Calculated properties

Sr<sub>3</sub>CaMn<sub>2</sub>FeO<sub>10</sub> (I4mm, No. 107) was studied in HSE06 hybrid DFT, where its maximum absolute local magnetic moment on Fe (atomic-sphere integration) equals 3.43 Bohr magnetons and its maximum absolute local magnetic moment on Mn (atomic-sphere integration) equals 2.64 Bohr magnetons.

Within HSE06 hybrid DFT, FeRhS4 (P21/c) is found to have a maximum absolute local magnetic moment on Rh (atomic-sphere integration) of 0.50 Bohr magnetons and a maximum absolute local magnetic moment on Fe (atomic-sphere integration) of 0.19 Bohr magnetons.

Within HSE06 hybrid DFT, C<sub>13</sub>H<sub>11</sub>CuN<sub>3</sub>O<sub>5</sub>S (P1, No. 1) is found to have a maximum absolute local magnetic moment on Cu (atomic-sphere integration) of 0.73 Bohr magnetons.

Within HSE06 hybrid DFT, Ag2AlGeSe4 (I-4) is found to have a maximum absolute local magnetic moment on Ge (atomic-sphere integration) of 0.14 Bohr magnetons and a maximum absolute local magnetic moment on Se (atomic-sphere integration) of 0.11 Bohr magnetons.

Cs2LiV3F12 (R-3) was studied in HSE06 hybrid DFT, where its maximum absolute local magnetic moment on V (atomic-sphere integration) equals 1.51 Bohr magnetons.

ordered spinel Li<sub>2</sub>NiGe<sub>3</sub>O<sub>8</sub> was studied in HSE06 hybrid DFT, where its maximum absolute local magnetic moment on Ni (atomic-sphere integration) equals 1.70 Bohr magnetons.

CeCoPa<sub>2</sub>O<sub>8</sub> (P2/m, No. 10) was studied in HSE06 hybrid DFT, where its maximum absolute local magnetic moment on Co (atomic-sphere integration) equals 2.62 Bohr magnetons.

Within HSE06 hybrid DFT, Ca<sub>3</sub>MnO<sub>4</sub> (Cmmm, No. 65) is found to have a maximum absolute local magnetic moment on Mn (atomic-sphere integration) of 4.37 Bohr magnetons.

Within HSE06 hybrid DFT, Mg<sub>2</sub>MnPuO<sub>6</sub> (R3, No. 146) is found to have a maximum absolute local magnetic moment on Pu (atomic-sphere integration) of 3.55 Bohr magnetons and a maximum absolute local magnetic moment on Mn (atomic-sphere integration) of 2.79 Bohr magnetons.

Within HSE06 hybrid DFT, SrMn(BO<sub>3</sub>)<sub>2</sub> (R-3, No. 148) is found to have a maximum absolute local magnetic moment on Mn (atomic-sphere integration) of 2.66 Bohr magnetons.

Within HSE06 hybrid DFT, Ba<sub>2</sub>CuPoO<sub>6</sub> (Fm-3m, No. 225) is found to have a maximum absolute local magnetic moment on Cu (atomic-sphere integration) of 0.81 Bohr magnetons.

Rb<sub>3</sub>MnF<sub>5</sub> (I4/mcm, No. 140) was studied in HSE06 hybrid DFT, where its maximum absolute local magnetic moment on Mn (atomic-sphere integration) equals 4.03 Bohr magnetons.

Within HSE06 hybrid DFT, MgMn5Ti(PO4)6 (P1) is found to have a maximum absolute local magnetic moment on Mn (atomic-sphere integration) of 4.25 Bohr magnetons.

La<sub>2</sub>PdRhO<sub>6</sub> (C2/m, No. 12) was studied in HSE06 hybrid DFT, where its maximum absolute local magnetic moment on Rh (atomic-sphere integration) equals 0.57 Bohr magnetons.

CuFeCrO<sub>4</sub> (P4<sub>1</sub>22, No. 91) was studied in HSE06 hybrid DFT, where its maximum absolute local magnetic moment on Fe (atomic-sphere integration) equals 3.78 Bohr magnetons, its maximum absolute local magnetic moment on Cr (atomic-sphere integration) equals 2.37 Bohr magnetons, its maximum absolute local magnetic moment on Cu (atomic-sphere integration) equals 0.73 Bohr magnetons and its maximum absolute local magnetic moment on O (atomic-sphere integration) equals 0.10 Bohr magnetons.

Within HSE06 hybrid DFT, Ca<sub>2</sub>NiFeO<sub>6</sub> (C2/m, No. 12) is found to have a maximum absolute local magnetic moment on Fe (atomic-sphere integration) of 3.23 Bohr magnetons and a maximum absolute local magnetic moment on Ni (atomic-sphere integration) of 0.93 Bohr magnetons.

Ca<sub>2</sub>ScWO<sub>6</sub> (P2<sub>1</sub>/c, No. 14) was studied in HSE06 hybrid DFT, where its maximum absolute local magnetic moment on W (atomic-sphere integration) equals 0.42 Bohr magnetons.

Within HSE06 hybrid DFT, Zn<sub>2</sub>MnSbO<sub>6</sub> (P2<sub>1</sub>/m, No. 11) is found to have a maximum absolute local magnetic moment on Mn (atomic-sphere integration) of 3.35 Bohr magnetons.

Within HSE06 hybrid DFT, NaCdZn<sub>2</sub>F<sub>8</sub> (I-4, No. 82) is found to have a maximum absolute local magnetic moment on Zn (atomic-sphere integration) of 0.18 Bohr magnetons and a maximum absolute local magnetic moment on F (atomic-sphere integration) of 0.16 Bohr magnetons.

Within HSE06 hybrid DFT, RbScTiBr6 (C2/c) is found to have a maximum absolute local magnetic moment on Ti (atomic-sphere integration) of 1.62 Bohr magnetons.

Within HSE06 hybrid DFT, Rb<sub>2</sub>NiRh<sub>3</sub>F<sub>12</sub> (R-3m, No. 166) is found to have a maximum absolute local magnetic moment on Ni (atomic-sphere integration) of 1.75 Bohr magnetons and a maximum absolute local magnetic moment on Rh (atomic-sphere integration) of 0.25 Bohr magnetons.

Within HSE06 hybrid DFT, Cu3Ir4O12 (Im-3) is found to have a maximum absolute local magnetic moment on Cu (atomic-sphere integration) of 0.42 Bohr magnetons, a maximum absolute local magnetic moment on Ir (atomic-sphere integration) of 0.39 Bohr magnetons and a maximum absolute local magnetic moment on O (atomic-sphere integration) of 0.11 Bohr magnetons.

Within HSE06 hybrid DFT, TlAgIrF6 (C2) is found to have a maximum absolute local magnetic moment on Ir (atomic-sphere integration) of 0.54 Bohr magnetons.

Within HSE06 hybrid DFT, CsCoCrCl<sub>6</sub> (C2, No. 5) is found to have a maximum absolute local magnetic moment on Cr (atomic-sphere integration) of 2.77 Bohr magnetons and a maximum absolute local magnetic moment on Co (atomic-sphere integration) of 2.68 Bohr magnetons.

Within HSE06 hybrid DFT, BaWF<sub>6</sub> (C2/m, No. 12) is found to have a maximum absolute local magnetic moment on W (atomic-sphere integration) of 0.91 Bohr magnetons.

KV(SO<sub>4</sub>)<sub>2</sub> (C2/m, No. 12) was studied in HSE06 hybrid DFT, where its maximum absolute local magnetic moment on V (atomic-sphere integration) equals 1.57 Bohr magnetons.

Pm<sub>6</sub>BiO<sub>12</sub> (R-3, No. 148) was studied in HSE06 hybrid DFT (remark: 4f moments left out), where its maximum absolute local magnetic moment on O (atomic-sphere integration) equals 0.18 Bohr magnetons.

honeycomb layered Na<sub>3</sub>Co<sub>2</sub>SbO<sub>6</sub> was studied in HSE06 hybrid DFT, where its maximum absolute local magnetic moment on Co (atomic-sphere integration) equals 2.64 Bohr magnetons. In experiments on it, the ordered moment is 1.79 μB (for Co, 1.5 K, neutron powder diffraction).

Within HSE06 hybrid DFT, Cu3(CO3)2(OH)2 (P21/c) is found to have a maximum absolute local magnetic moment on Cu (atomic-sphere integration) of 0.76 Bohr magnetons.

Within HSE06 hybrid DFT, LiV<sub>5</sub>Cl<sub>12</sub> (C2/m, No. 12) is found to have a maximum absolute local magnetic moment on V (atomic-sphere integration) of 2.49 Bohr magnetons.

Within HSE06 hybrid DFT, HgVCl<sub>3</sub> (P-1, No. 2) is found to have a maximum absolute local magnetic moment on V (atomic-sphere integration) of 1.91 Bohr magnetons.

Within HSE06 hybrid DFT, K<sub>2</sub>Mn(OH)<sub>6</sub> (R-3, No. 148) is found to have a maximum absolute local magnetic moment on Mn (atomic-sphere integration) of 2.69 Bohr magnetons.